Calculated properties

[r2SCAN+U] CrPa(AsO4)2 [Cm, No. 8]: average volume per atom = 13.2 Å³ per atom
[r2SCAN+U] MgZnNiF6 [P-31c]: average volume per atom = 10.9 Å³ per atom
[BEEF-vdW] Ta2Au2In [I4/mmm, No. 139]: average volume per atom = 19.6 Å³ per atom
[HSE06] Ti2CoAl2 [I4mm, No. 107]: average volume per atom = 14.3 Å³ per atom
[r2SCAN] potassium hexafluororuthenate(V) (KRuF6) [R-3m, No. 166]: average volume per atom = 14.9 Å³ per atom
[PBEsol] PbSn2Mg2Te5 [I4mm, No. 107], under uniaxial strain of +1% in the [110] direction: average volume per atom = 30.0 Å³ per atom
[r2SCAN+rVV10] CsLaHgCl6 [P-31c]: average volume per atom = 36.2 Å³ per atom
[optB88-vdW] LTB (Li2B4O7) [I4_1cd, No. 110]: average volume per atom = 8.9 Å³ per atom; vs lab value: volume 8.89 Å³/atom (diffraction)
[EAM (force field)] Mo2Ag2Cu [I4mm], +0.8% uniaxial strain along [001] (remark: doubtful: it relaxed to a cell whose proportions differ from the given one's by over 8%): average volume per atom = 16.5 Å³ per atom
[r2SCAN] SrCu2Ge2 [I4/mmm, No. 139]: average volume per atom = 18.4 Å³ per atom
[rigid-ion Morse (force field)] ilmenite-type magnesium metasilicate, under uniaxial strain of -1.5% in the [1-100] direction: average volume per atom = 9.2 Å³ per atom; vs lab value: unstrained MgSiO3 (R-3): volume 8.75 Å³/atom (diffraction)
[r2SCAN+rVV10] RePt8 [I4/mmm]: average volume per atom = 15.0 Å³ per atom
[BEEF-vdW] NaGaAs [C2/m, No. 12], under biaxial strain of -1% in the (001) plane: average volume per atom = 24.1 Å³ per atom
[r2SCAN] Fr2Zn5(HPO4)6·4H2O [P-1]: average volume per atom = 12.3 Å³ per atom
[LDA] AlGa3P2Sb2 [C2, No. 5]: average volume per atom = 23.5 Å³ per atom
[r2SCAN] La2NiGa10 [I4/mmm, No. 139]: average volume per atom = 18.9 Å³ per atom
[r2SCAN] Ti4VIn3 [I4/mmm, No. 139]: average volume per atom = 17.9 Å³ per atom
[r2SCAN] BaMg2GaSi [I4mm, No. 107]: average volume per atom = 24.8 Å³ per atom
[HISS] Ta3Cu2 [I4/mmm, No. 139]: average volume per atom = 15.6 Å³ per atom
[r2SCAN] Y4AgHg3 [Im-3m, No. 229]: average volume per atom = 25.0 Å³ per atom
[r2SCAN+rVV10] CsCuZnTe2 [Cmme]: average volume per atom = 32.3 Å³ per atom
[r2SCAN+U] HfV4O6 [C2/m, No. 12]: average volume per atom = 11.1 Å³ per atom
[r2SCAN] Li2Ti2VN5 [C2/c, No. 15]: average volume per atom = 10.8 Å³ per atom
[PET-OMAD-S (machine-learned potential)] Al4Si2SeS [I-42m]: average volume per atom = 22.5 Å³ per atom